Simulation summary

Within r²SCAN+rVV10, CsYBeTe3 (Cmcm) is found to have a main component Vzz of the EFG tensor at Be of -0.26 ×10²¹ V/m², an EFG asymmetry parameter η at the Be site of 0.71, a magnitude of CQ(Be) of 0.332 MHz and a highest Be NQR frequency of 0.179 MHz. tetragonal Ta₂W₃ intermetallic (#123) was studied in DFT-r2SCAN, where its density of states at the Fermi level equals 0.52 per eV per atom. tetragonal rubidium tin bromide (RbSn₂Br₅) (#140) was studied in MS2, where its a equals 8.355 Å and its lattice parameter c equals 15.082 Å. When it is measured, a = 8.433, c = 14.735 Å (tetragonal, (NH4)Pb2Br5 type, 295 K, neutron powder diffraction). Within DFT-r2SCAN, rhombohedral lanthanum gold aluminum silicide (LaAuAl₄Si₂) (#166) is found to have a G of 52.7 GPa, a Young's modulus of 133 GPa, a negative ratio of transverse to axial strain of 0.26, a mass density of 5.08 g/cm3, a hydrostatic bulk modulus of 90.9 GPa and a universal anisotropy index A^U of 0.33.